When electrons in the conduction band of IrAsS (space group Pca21) is calculated with r2SCAN + SOC, the highest power factor over relaxation time (300 K) is 3.2 ×10¹⁰ W/(m K² s), the highest power factor over relaxation time (600 K) is 8.1 ×10¹⁰ W/(m K² s) and the highest power factor over relaxation time (900 K) is 23 ×10¹⁰ W/(m K² s). We ran HSE06 on Bi2TmCs3Se6 (space group C2/m) (remark: 4f levels left out) and found that its computed least direct gap is 2.37 eV. We ran r2SCAN, for its lowest face on Sn2HgHf9 (space group P4/mmm) and found that its surface energy is 1.63 J/m² and its work function is 4.16 eV. When Na4SiGeO6 (space group Cm) (1 + 1 superlattice) is calculated with LDA, the computed band gap is 3.38 eV. We ran r2SCAN on MgTiPd2 (space group Fm-3m) and found that its volume is 15.6 Å³/atom. When L12 Rh3V (under uniaxial strain of +1.2% in the [001] direction) is calculated with optB88-vdW, the volume is 13.8 Å³/atom. Experimentally, unstrained Rh3V (Pm-3m) has a volume of 13.55 Å³/atom (diffraction). When a Zn monovacancy in ordered Mg0.2Zn0.8O (space group P3m1) (1a position with (x, y, z) = (0, 0, 0.4)) is calculated with r2SCAN with HSE06 band edges, the unpaired electrons (charge 0) is 2, the unpaired electrons (charge -1) is 1 and the unpaired electrons (charge -2) is 0.00. We ran PBEsol on NiCr4AgSe8 (space group F-43m) (remark: doubtful) and found that its lowest optical phonon at the zone centre (negative if imaginary) is 70.51 cm⁻¹. When N8H31LiI8O32 (space group P1) is calculated with HSE06+D3, the formation energy is -0.40 eV/atom. When CsIBr6 (space group R-3m) is calculated with HISS+SOC, the computed smallest direct gap is 1.614 eV. When PtNiGeO6 (space group P-31c) is calculated with r2SCAN+U, the rms displacement along one axis at 298 K (Ni) is 0.066 Å, the rms displacement along one axis at 298 K (Pt) is 0.052 Å, the rms displacement along one axis at 298 K (Ge) is 0.062 Å and the rms displacement along one axis at 298 K (O) is 0.072 Å. When a Si antisite on the Zn site in ZnSiAsP (space group Cc) is calculated with HSE06, the transition level above valence band (+2/+1) is 1.30 eV, the transition level below conduction band (+2/+1) is 0.51 eV, the transition level above valence band (+1/0) is 1.55 eV and the transition level below conduction band (+1/0) is 0.25 eV. We ran r2SCAN on Lu2PbS4 (space group Pnma) and found that its formation energy is -1.81 eV/atom. When ZrAg3Y3Se8 (space group R-3m) is calculated with r2SCAN+rVV10 shifted to the HSE06 gap, the computed onset above band gap is 0.33 eV, the onset of direct absorption at 10 per μm is 2.58 eV, the direct absorption at 589 nm is 0.12 per μm and the efficiency of an ideal solar cell 0.5 μm thick by direct absorption is 15.4 %. We ran r2SCAN on SnSb4O12 (space group I4/mmm) and found that its distance to the next valence band is 0.06 eV. When TiTeS (space group P3m1) is calculated with r2SCAN+rVV10, the unscreened plasma energy of free electrons is 1.68 eV, the least unscreened plasma energy over polarisations is 0.56 eV, the lowest plasmon is 5.85 eV, the interband onset is 0.44 eV, the sunlight absorbed by an opaque piece is 55 % and the daylight through a 10 nm film is 38 %.